Simulation summary

Formula & Space group & System & Method & Remark & Result \\
\hline
ZrCa2O4 & Pbam & - & a hybrid's calculation of manganese's light (HSE06 ΔSCF on r2SCAN+U's structure, scaled to measurement) & - & Mn²⁺ emission energy 1.582 eV \\
HgMg3S4 & Pmn21 & - & r²SCAN & - & elastic stiffness C11 86.2 GPa; elastic stiffness C12 49.0 GPa; elastic stiffness C13 42.2 GPa; elastic stiffness C22 86.0 GPa; elastic stiffness C23 42.1 GPa; elastic stiffness C33 94.4 GPa \\
BiCu3Fe4O12 & Im-3 & - & r²SCAN & - & maximum magnetic moment on an individual atom 3.36 Bohr magnetons; saturation magnetization 0.83 T; abs((N_↑ − N_↓)/(N_↑ + N_↓)) at E_F 97 %; energy advantage of parallel spin alignment over the best alternative arrangement 17 meV per magnetic atom \\
beta-CdAg2I4 & I-42m & - & r2SCAN+rVV10 & - & vibrational free energy at 50 K 11 meV atom⁻¹; vibrational free energy at 100 K 0.0 meV atom⁻¹; vibrational free energy at 200 K -39 meV atom⁻¹; vibrational free energy at 298 K -90 meV atom⁻¹; vibrational free energy at 600 K -290 meV atom⁻¹; vibrational free energy at 1000 K -616 meV atom⁻¹ \\
GeSi7 & P-43m & under uniaxial strain of +1.2% in the [111] direction & B1WC & - & theoretical energy band gap 1.02 eV \\
non-crystalline La–Si–O–N (21.9 at.% La, 18 at.% Si, 42.7 at.% O and 17.4 at.% N) & - & - & a learned potential & - & mass density 5.004 g/cm3; total atomic number density 67.290 atoms/nm³; coordination number averaged over all cations 5.722 \\
Ga2BaAs2 & P21/c & Sn dopant on an As site (Sn(As)), site 4e, (x, y, z) = (0.24, 0.68, 0.05), μ limit with the lowest defect E_form & r2SCAN+rVV10 with HSE06 band edges & - & charge-state -1 formation energy (E_F at the VB maximum) 1.52 eV \\
PtSbTe & Pmn21 & - & r2SCAN+rVV10 & - & Pt–Sb nearest-neighbor distance 2.66 Å; Pt–Te nearest-neighbor distance 2.72 Å \\
CaAgScF6 & P42nm & - & r²SCAN & - & bulk-to-shear modulus ratio 4.12; longitudinal acoustic velocity 4.90 km/s; transverse sound velocity 2.10 km/s; mean sound speed 2.37 km/s; T_D 284 K; minimum lattice contribution to the thermal conductivity 0.82 W/(m K) \\
TaNb3Mo8 & Immm & - & r²SCAN & - & C_abs/V of a small sphere in water (400–700 nm) 9.8 μm²/μm³; C_abs/V of a small sphere in water (700–1350 nm) 3.8 μm²/μm³ \\
Li3PSO3 & Cm & - & MACE-MPA-0 (machine-learned potential) & - & ΔH_f -2.06 eV atom⁻¹ \\
Ti4AuSiC2 & P-6m2 & - & r²SCAN & - & C 2p orbital occupancy per atom 3.4; C 2p-band center vs. E_F (occupied states) -3.46 eV \\
ZnSr2SbO6 & R-3 & - & r²SCAN & - & colour parameter L* 23; CIELAB red-green coordinate a* 20; CIELAB b* -4; chroma in the CIE L*a*b* colour space 20 \\
Mg2OF2 & R-3m & - & the RPA on formation and cohesion (on r2SCAN's orbitals) & - & RPA formation energy -3.44 eV atom⁻¹; cohesive energy E_coh from ACFDT-RPA 4.77 eV atom⁻¹ \\
Co3Fe2Ge & P-3m1 & under uniaxial strain of -3% in the [0001] direction & LDA & - & DOS near E_F (about ±0.2 eV) 0.764 states/eV per atom; spin polarization around the Fermi energy -55.59 %; largest local spin magnetic moment μ_spin 2.926 Bohr magnetons \\
CuHo2Ge6 & Amm2 & - & r²SCAN & - & Ho-5d N(E_F) per eV per Ho atom 0.29; Cu-3d N(E_F) per eV per Cu atom 0.067; Ge-4s N(E_F) per eV per Ge atom 0.025; Ge-4p N(E_F) per eV per Ge atom 0.17 \\
RuAl on GaP(001) & - & - & r²SCAN & - & specific interface energy γ_i 0.94 J/m² \\
H8TiN2F6 & P-3m1 & at 1 GPa & HSE06+BSE & - & binding energy E_bind of the lowest momentum-direct exciton 3.448 eV; E_X (lowest bright state) 4.326 eV; energy at which optical absorption first reaches 10 per micrometre 4.776 eV; R at 589 nm 5.488 %; real part of the complex refractive index at 589 nm 1.612 \\
SrPtIn & Pnma & - & r²SCAN & - & Pt–In nearest-neighbor distance 2.82 Å; Sr–Pt nearest-neighbor distance 3.17 Å \\
AlTi4N3 (0001) [P63/mmc]/Ti2O (0001) [P-3m1] junction & - & - & r2SCAN+rVV10 & - & ideal work of separation 4.76 J/m²; minimum interfacial distance 2.92 Å; contact potential difference (CPD) 0.19 eV \\
CaMnGe & P4/nmm & at 300 K & r²SCAN & - & lattice thermal conductivity 6.7 W/(m K); κ_L (isotopically pure) 7.1 W/(m K); phonon thermal conductivity for a grain size of 100 nm 4.8 W/(m K); lattice thermal diffusivity α_L 3.7 mm²/s; volumetric heat capacity at constant volume 1.84 MJ/(m³ K); heat-capacity-weighted anharmonic phonon linewidth as a percentage of frequency 0.57 \\
O3-ScNaO2 & R-3m & - & HSE06 & - & theoretical energy band gap 5.83 eV \\
CsCrAs2O8 & C2/m & - & r2SCAN+U & - & formation energy relative to the convex hull 118 meV atom⁻¹; ρ 4.01 g/cm3 \\
Ga2Lu2La & I4/mmm & - & r²SCAN & - & wavenumber of the lowest-lying optical phonon at the Brillouin zone centre (negative if imaginary) 60.99 cm^-1 \\
AuYCaTe3 & P21/m & - & r2SCAN+rVV10 & - & elastic stiffness C44 19.0 GPa; elastic stiffness C55 15.0 GPa; elastic stiffness C66 28.2 GPa; elastic stiffness C15 -3.8 GPa; elastic stiffness C25 1.0 GPa; elastic stiffness C35 0.3 GPa \\
LiCsSO4 & Pnma & - & r²SCAN & - & ρ 3.47 g/cm3 \\
Mn3Co2S8 & C2/m & - & r²SCAN & - & electron effective mass m_e* at 3° from a 0.53 m₀; m_e*[010] 0.74 m₀; effective electron mass at 3° to the ab-plane normal 2.4 m₀ \\
Ca2BeO3 & Imm2 & - & LDA & doubtful: it includes the strain energy of another functional's geometry & ΔH_f -3.01 eV atom⁻¹ \\
ZnCdS2 & P-4m2 & +1.6% strain along [001], no Poisson relaxation & GLLB-SC & - & theoretical energy band gap 2.63 eV \\
Ga5CuTe8 & P-42m & absolute temperature 300 K & r2SCAN+rVV10 & - & lattice thermal conductivity κ_L of an individual 100 nm crystallite along the a axis 3.0 W/(m K); lattice thermal conductivity κ_L of an individual 100 nm crystallite along the b axis 3.0 W/(m K); single-grain lattice thermal conductivity κ_l (c axis, 100 nm grain) 2.0 W/(m K) \\
Sn2SSe3 & P-1 & sheet, 1 layer & PET-OMat-S+D3(BJ) (machine-learned potential) & - & energy of cleavage 0.36 J/m² \\
C15H11NOS2 & P-1 & - & r2SCAN+rVV10 & - & elastic stiffness C11 17.0 GPa; elastic stiffness C12 6.0 GPa; elastic stiffness C13 7.7 GPa; elastic stiffness C22 26.5 GPa; elastic stiffness C23 9.7 GPa; elastic stiffness C33 13.2 GPa \\